Sr3Ca2Pd2 (C2/m) by DFT (r2SCAN) → states at the Fermi level per eV per atom of its element (Sr 4d) 0.47, states at the Fermi level per eV per atom of its element (Ca 3d) 0.26, states at the Fermi level per eV per atom of its element (Pd 4d) 0.056
Ni(ClO4)2 (No. 148) by r²SCAN+rVV10 → vibrational free energy (50 K) 94 meV/atom, vibrational free energy (100 K) 92 meV/atom, vibrational free energy (200 K) 83 meV/atom, vibrational free energy (298 K) 69 meV/atom, vibrational free energy (600 K) -8 meV/atom, vibrational free energy (1000 K) -159 meV/atom
MnC4H4O4·4H2O (No. 2) by r²SCAN+U+rVV10 → shear modulus 10.7 GPa, Young's modulus 29.1 GPa, Poisson ratio 0.37, density 1.98 g/cm³, hydrostatic bulk modulus 26.2 GPa, universal anisotropy index 10
IrP3O9 (No. 9) by DFT (r2SCAN) → electrons per atom (filled shells, Ir 5d) 7.0, band centre from the valence band top (filled shells, Ir 5d) -2.00 eV, electrons per atom (filled shells, P 3p) 1.0, band centre from the valence band top (filled shells, P 3p) -7.64 eV, electrons per atom (filled shells, O 2p) 4.8, band centre from the valence band top (filled shells, O 2p) -5.36 eV
bcc Cr, neutral monovacancy (V_{Cr}), Cr-rich conditions by DFT (r2SCAN) → defect formation energy 2.89 eV; vs experiment: Cr (bcc, Im-3m): vacancy formation energy 2 eV
HfO2 (No. 29), O-Si pair (O_{i}–Si_{Hf}) by hybrid DFT (HSE06) (remark: some electrons of Si_Hf–O_i(-4) may be the host's own) → transition level above valence band (-2/-4) 5.38 eV, transition level below conduction band (-2/-4) 0.70 eV
LaTa3O9 (No. 11) by DFT (r2SCAN) → shear modulus 88.6 GPa, Young's modulus 219 GPa, Poisson ratio 0.24, density 8.01 g/cm³, hydrostatic bulk modulus 137 GPa, universal anisotropy index 0.62
Na2UHfSe4 (No. 10) by DFT (r2SCAN) → nearest neighbours (Hf–Se) 2.74 Å, nearest neighbours (U–Se) 2.90 Å, nearest neighbours (Na–Se) 2.91 Å
AgCu2PSe4 (I-42m) by r²SCAN with HSE06 band edges (remark: only lower bounds) → p type limit above valence band -0.74 eV, n type limit below conduction band 0.82 eV
Ba6RhF (No. 12) by r²SCAN+rVV10 → energy of formation -0.83 eV/atom
La6As5Se(010) surface (No. 12), La2AsSe termination above La2As2 by r²SCAN+rVV10 → work function 2.78 eV
zinc blende GaSb by DFT (LDA) → bulk modulus 56 GPa; vs experiment: bulk modulus 56.5 GPa
Ti3Nb3Sb2 (No. 155) by DFT (r2SCAN) → elastic constant (C11) 210 GPa, elastic constant (C12) 123 GPa, elastic constant (C13) 123 GPa, elastic constant (C33) 212 GPa, elastic constant (C44) 61.4 GPa, elastic constant (C14) 16.6 GPa
ferroelectric LiTaO3 by revPBE+D3 → energy of formation -2.67 eV/atom; vs experiment: formation enthalpy -1416 kJ/mol (rhombohedral, powder, 298 K, oxide melt solution calorimetry with thermochemical cycle)
Li4P2O7 (No. 2), for T = 300 K by DFT (r2SCAN) → median free path (heat carriers) 57 nm, median speed (heat carriers) 3.5 km/s, median lifetime (heat carriers) 15 ps
La3CuO6 (No. 36) by r²SCAN and HSE06 → static permittivity 18.0
CoGa2IrO8 (No. 65) by r²SCAN+U → resistivity times mean free path along worst axis 85.3 ×10⁻¹⁶ Ω m²
monoclinic Cu2SiS3 by r²SCAN+SOC → undoped Seebeck coefficient with scattering by density of states (900 K) -840 μV/K
HoErAg2Se4 (No. 35) by DFT (r2SCAN) (remark: 4f levels left out) → energy above hull 0.0 meV/atom, density 7.46 g/cm³
KH (Fm-3m) by AMSET without the carriers' screening of phonons (r²SCAN's bands fitted to HSE06's, with spin-orbit coupling) → mobility of electrons at 900 K by AMSET 7 cm²/(V s), peak power factor with electrons at 900 K by AMSET 7.3 μW/(cm K²), Seebeck coefficient with 10¹⁹ electrons per cm³ at 900 K by AMSET -436 μV/K, peak figure of merit with electrons at 900 K for an assumed lattice 0.45, mobility of electrons at 900 K by AMSET along the second-best axis 7 cm²/(V s), rate at which polar phonons scatter electrons in the pure crystal at 900 K 444.0 per ps
Mg2Ir2Zn (No. 71) by DFT (r2SCAN) → elastic constant (C44) 25.8 GPa, elastic constant (C55) 38.2 GPa, elastic constant (C66) 49.9 GPa
Fe3Ni3Rh2 (No. 47) by DFT (r2SCAN) → states at the Fermi level 0.65 per eV per atom
YCo2Si4 (Pnma) by DFT (r2SCAN) → mean Bader charge (Y) 1.58 e, mean Bader charge (Co) -0.89 e, mean Bader charge (Si) 0.05 e
Au on H-terminated diamond(111) by r²SCAN with HSE06 band edges (remark: this method failed its lab check) → electron barrier 4.83 eV, hole barrier 0.47 eV